DFT results

formula & symmetry & case & theory & result & experiment \\
\hline
ordered Ge$_{0.25}$Si$_{0.75}$ & No. 156 & - & GFN1-xTB (tight binding) & cell volume per atom 23 Å³/atom & - \\
Li$_{2}$SnV$_{3}$O$_{8}$ & No. 9 & - & r²SCAN+U & ρ 4.75 g/cc; ΔE vs. competing phases 6 meV atom⁻¹ & - \\
Pd (palladium) & No. 225 & - & vdW-DF2 & cell volume per atom 17 Å³/atom & volume 14.71 Å³/atom (diffraction) \\
AlGaNP & No. 6 & periodic 3/3 multilayer & PBE & heat of formation -0.4 eV/atom & - \\
BeWN$_{2}$ & No. 186 & - & r²SCAN & heat of formation -0.9 eV/atom & - \\
In2AlN3 & P-3m1 & +4.5% shear strain between [0001] and [11-20] & PBEsol & lowest q = 0 optical phonon frequency ν$_{opt}$ (minus sign if imaginary) 106.1 cm^-1; mean phonon thermal conductivity κ$_{ph}$ at a temperature of 300 K 6.814 W m⁻¹ K⁻¹; lattice contribution to the thermal conductivity normal to the c axis at 300 K 6.894 W m⁻¹ K⁻¹; κ$_{ph}$ ∥ c at 300 K 6.654 W m⁻¹ K⁻¹; average lattice thermal conductivity of the isotopically pure crystal at 300 K 6.818 W m⁻¹ K⁻¹ & - \\
LiF (lithium fluoride) & No. 186 & - & r²SCAN & total (electronic + ionic) dielectric constant 4 & LiF (Fm-3m): static permittivity 9.27 (298 K, static field) \\
BiSbTe$_{3}$ & No. 12 & 2D sheet, 1 ML & PBE+D3 & calculated band-gap energy 0.8 eV & - \\
cubic BaZrO3 & Pm-3m & at 9 GPa & SevenNet-0 (machine-learned potential) & cell volume per atom 15 Å³/atom & BaZrO3 (Pm-3m) at ambient pressure: volume 14.73 Å³/atom (diffraction) \\
rock-salt VC & Fm-3m & -0.8% biaxial strain in the (001) plane & r²SCAN & electronic density of states near the Fermi level (within about 0.2 eV) 0.530 states/eV per atom; Fermi-surface average of v$_{F}$ 4.935 10⁵ m/s; energy relative to the unstrained structure 2.781 meV atom⁻¹; mean in-plane stress σ$_{∥}$ (positive = tensile) -6.206 GPa & - \\
sphalerite zinc telluride & - & -0.5% isotropic strain within the (110) plane & rSCAN & cell volume per atom 28 Å³/atom & unstrained ZnTe (F-43m): volume 28.22 Å³/atom (diffraction) \\
BaPbF$_{4}$ & No. 123 & - & PET-OMAD-S (machine-learned potential) & S-wave velocity of the polycrystalline material 1.688 km/s; Debye temperature from elastic constants 215.3 K & - \\